Simulation summary

1. α-AgAlO2, biaxially strained by +1.5% in the (10-10) plane: r2SCAN meta-GGA calculated Eg (direct) 3.151 eV
2. monoclinic GeSc5Te5 (010) [C2/m, No. 12]: r²SCAN+rVV10 vacuum work function 4.02 eV
3. tetragonal ordered CuIn0.5Al0.5Se2 [I-4, No. 82], In-on-Cu antisite defect (In_Cu), 2c site at fractional coordinates (0, 0.5, 0.25), growth optimized for forming this defect: r²SCAN with HSE06 band edges defect formation energy at the valence band maximum (q = +2) -0.56 eV, defect formation energy at the valence band maximum (q = 0) 1.86 eV
4. tetragonal BeCsP [P4/nmm, No. 129]: r²SCAN+rVV10 EFG asymmetry parameter η at the P site 0.00
5. monoclinic GeNa3Te3 [P21/c, No. 14]: r²SCAN+rVV10 net magnetization 0.00 μB per atom
6. trigonal ordered Ba0.5Ca0.5AuSn [P-3m1, No. 164]: r2SCAN meta-GGA single-crystal elastic constant C11 128 GPa, single-crystal elastic constant C12 44.7 GPa, single-crystal elastic constant C13 25.4 GPa, single-crystal elastic constant C33 74.8 GPa, single-crystal elastic constant C44 25.7 GPa, single-crystal elastic constant C14 4.9 GPa
7. tetragonal Ga2SiTe [I-42d, No. 122]: DD-r²SCANH with spin-orbit coupling DD-r2SCANH minimum direct gap minus fundamental gap 0.13 eV
8. monoclinic IrO5SrZn [C2/c, No. 15]: r²SCAN shifted to the HSE06 gap calculated absorption edge offset above Eg 0.15 eV, direct optical absorption onset E_onset at 10 μm⁻¹ 1.80 eV, coefficient of direct absorption for 589 nm light 22 per μm, ideal PCE at 0.5 μm absorber thickness (direct transitions only) 26.6 %
9. non-crystalline Ga2O3-MgO (molar ratio 55:45): r²SCAN+rVV10 (remark: a learned potential made the glass) ρ 4.686 g/cm³, modulus of elasticity in tension 121.413 GPa, average cation CN 4.605, bond length averaged over all bonds 1.929 Å, energy of formation ΔEf -2.244 eV per atom
10. IrAs3 [Im-3]: AM05 elastic tensor component C33 277 GPa, elastic tensor component C44 85.7 GPa, elastic tensor component C66 85.7 GPa
11. α-F4Mn (211), F-terminated, with F and 3 F beneath: r²SCAN+U surface formation energy 0.33 J m⁻²
12. hexagonal AsGa2Te [P63/mmc, No. 194]: r2SCAN meta-GGA cell volume per atom 21.8 Å³ per atom
13. rhombohedral CoFe6 [R-3m, No. 166]: r2SCAN meta-GGA cell volume per atom 11.6 Å³ per atom
14. trigonal P2Pd2Ta [P-3m1, No. 164], constrained to the ZrPd2P2 lattice: r2SCAN meta-GGA (ρλ)_c 11.40 10⁻¹⁶ Ω m²
15. rhombohedral Ag5Mg12Sr2 [R-3m, No. 166]: r2SCAN meta-GGA L* value 88, color coordinate a* 0.00, b* (CIELAB color) 1, chroma C* 1
16. tetragonal Ba2HfS2Se2 [I4/mmm, No. 139]: r²SCAN+rVV10 shifted to the HSE06 gap calculated absorption edge offset above Eg 0.93 eV, direct optical absorption onset E_onset at 10 μm⁻¹ 2.65 eV, coefficient of direct absorption for 589 nm light 0.45 per μm, ideal PCE at 0.5 μm absorber thickness (direct transitions only) 14.9 %
17. trigonal SSe2Te3Zn6 [P3m1, No. 156]: Stillinger-Weber (force field) frequency of the lowest Γ-point optical mode (negative values denote imaginary frequencies) 34.82 cm-1
18. rhombohedral BaGaPd2 [R-3m, No. 166]: r2SCAN meta-GGA cell volume per atom 23.6 Å³ per atom
19. 1T-VSe2 [P-3m1]: revPBE+D3 compression modulus 58 GPa [measured: bulk modulus = 46.5 GPa (1T trigonal, 300 K, high-pressure powder x-ray diffraction)]
20. hexagonal Br2HLa [P63/mmc, No. 194], freestanding sheet, layer count 1: vdW-DF2 surface IP 7.43 eV
21. trigonal Ag2FrRbTe2 [P-3m1, No. 164]: mTASK calculated energy gap 1.63 eV
22. orthorhombic MoTe2 [Pnnm, No. 58]: r2SCAN meta-GGA (remark: doubtful) total EPC strength λ 0.152, mean free path le of conduction electrons at room temperature 13.13 nm
23. trigonal Bi2Li3Y [P-3m1, No. 164]: HSE06+SOC intrinsic conductivity per unit relaxation time (σ/τ) at room temperature 25 ×10¹⁸ per Ω m s, intrinsic conductivity per unit relaxation time (σ/τ) at T = 600 K 28 ×10¹⁸ per Ω m s, intrinsic conductivity per unit relaxation time (σ/τ) at T = 900 K 32 ×10¹⁸ per Ω m s
24. tetragonal InPt9Ta2 [P4/mmm, No. 123]: r2SCAN meta-GGA interband imaginary permittivity ε″ at 3 eV 28, interband imaginary permittivity ε″ at 5 eV 8.5